| crystal | symmetry | system | experiment | functional | remark | computed band gap [eV] |
|---|---|---|---|---|---|---|
| PdAu7 | Fm-3m | - | - | MS-PBEl | - | 0.00 |
| ilmenite-type ZnSiO3 | R-3 | - | - | HSE12 | - | 6.45 |
| AcGaO3 | Pm-3m | - | - | HSE06 | - | 4.94 |
| AgGaSSe | I-42d | configurationally random alloy | AgGaSSe (alloy, I-42d): band gap = 2.33 eV (nanostructure, UV-vis absorption edge extrapolation) | HSE06 | - | 1.78 |
| TmAgTe2 | P-3m1 | - | - | r2SCAN+rVV10 | 4f levels left out | 0.85 |
| orthorhombic Mg3Hf2TiIr3Al3 | Imm2 | - | - | HSE06 | - | 1.54 |
| cubic americium | Fm-3m | - | band gap = 0 eV (fcc, a metal, no gap) | r2SCAN | - | 0.00 |
| monoclinic Ac2Lu2Te5S | Cm | -2.4% biaxial strain in the (010) plane, other dimensions held | - | r2SCAN | - | 0.28 |
| tetragonal LaCeSbO2 | I4mm | - | - | HSE06 | - | 0.00 |
| perovskite Ti3AlC | - | +2.4% biaxial strain in the (001) plane, other dimensions held | - | HSE06 | - | 0.00 |
| trigonal AgCuAu3Sn3 | P3m1 | +1.5% biaxial strain in the (10-10) plane | - | r2SCAN | - | 0.00 |
| Sr4OF6 | P42/nmc | - | - | HSE06 | - | 5.47 |